DFT results

Al5Au5La2 (Pmmm, orthorhombic) by DFT-r2SCAN (remark: metallic, and in good metals electrons carry most of the heat) → Pugh ratio (K/G) 2.10, longitudinal elastic wave velocity (vl) 4.30 km/s, transverse speed of sound 2.32 km/s, vm 2.59 km/s, Debye characteristic temperature 285 K, κ_min 0.68 W m-1 K-1
Mo3O8Tl (C2/m, monoclinic) by r2SCAN+U shifted to the HSE06 gap → calculated optical absorption onset relative to Eg 0.22 eV, absorption threshold for vertical transitions at α = 10 μm⁻¹ 2.69 eV, α at 589 nm (direct transitions only) 0.00 per μm, photovoltaic efficiency limit of a 0.5 μm film from direct optical transitions 11.3 %
Co4Ge4NbTa3 (P-43m, cubic), -0.5% uniaxial strain along [110] by HSE12 (remark: without LO-TO splitting) → highest optical phonon frequency at Γ 330 1/cm
seleninyl fluoride (SeOF2) (P21/m, monoclinic), at 3 GPa by r2SCAN+D3(BJ) (remark: without LO-TO splitting) → highest optical phonon frequency at Γ 1030 1/cm
interface of Cd0.75Hg0.25Te with CdTe0.625Se0.375, coherently strained to (001)-oriented CdTe by HSE06 + spin-orbit coupling → conduction band offset ΔEc (positive if lower in Cd0.75Hg0.25Te) 0.028 eV, valence band offset ΔEv (positive if lower in CdTe0.625Se0.375) 0.228 eV, calculated energy gap of Cd0.75Hg0.25Te 0.805 eV, calculated energy gap of CdTe0.625Se0.375 1.061 eV
La3NOSe2 (C2/m, monoclinic), negative charge carriers (e⁻) by r2SCAN + spin-orbit coupling → (S²σ/τ)_max at T = 300 K subject to abs(S) ≥ 100 μV/K 6.9 ×10¹⁰ W/(m K² s)
B5BrEu2O9 (Pnn2, orthorhombic) by DFT-r2SCAN → calculated smallest direct gap 1.16 eV
H4K2Mg (I4/mmm, tetragonal), Vac_{K} defect, in equilibrium with the phases into which the crystal would decompose by r2SCAN with HSE06 band edges → formation energy E_f of the defect with charge -1 for a Fermi level at the top of the valence band 4.20 eV
type-II clathrate germanium (110) surface, terminated by 2 Ge, with 3 Ge beneath, from the bulk band edges by DFT-HSE06 → E_vac − E_CBM 4.05 eV; vs measured: Ge (diamond, Fd-3m): surface electron affinity 4 eV (300 K)
monolayer GeSe on Ti3C2Cl2 by r2SCAN+rVV10 → rigid work of separation 0.271 J/m^2, vertical separation dz at the interface 3.40 Å, WF of the contact 4.514 eV, vacuum level change (sheet-covered minus bare surface) 0.078 eV
Ga2Ni2Zn (P-3m1, trigonal) by DFT-r2SCAN → E_form -0.34 eV/atom
β-iron monoboride (Pnma, orthorhombic) by DFT-PBE → cell volume per atom 8.0 Å³/atom; vs measured: volume 8.23 Å³/atom (300 K, diffraction)
Au2SiSe3 (Cmc21) by DFT-r2SCAN → lowest q = 0 optical phonon frequency ν_opt (minus sign if imaginary) 31.64 1/cm
ZrTe2(0001)/YGe3(001) by r2SCAN+rVV10 → work of separation (WoS) 0.710 J/m^2, minimum interfacial distance 2.82 Å, Φ(ZrTe2) − Φ(YGe3) 0.920 eV
BiGa2In8 (C2/m, monoclinic) by DFT-r2SCAN → density of states at the Fermi energy including spin-orbit interaction 0.46 per eV per atom
B2HfRu5Zr2 (P4/mbm, tetragonal) by DFT-r2SCAN → worst-axis ρ0λ 17.3 ×10⁻¹⁶ Ω m²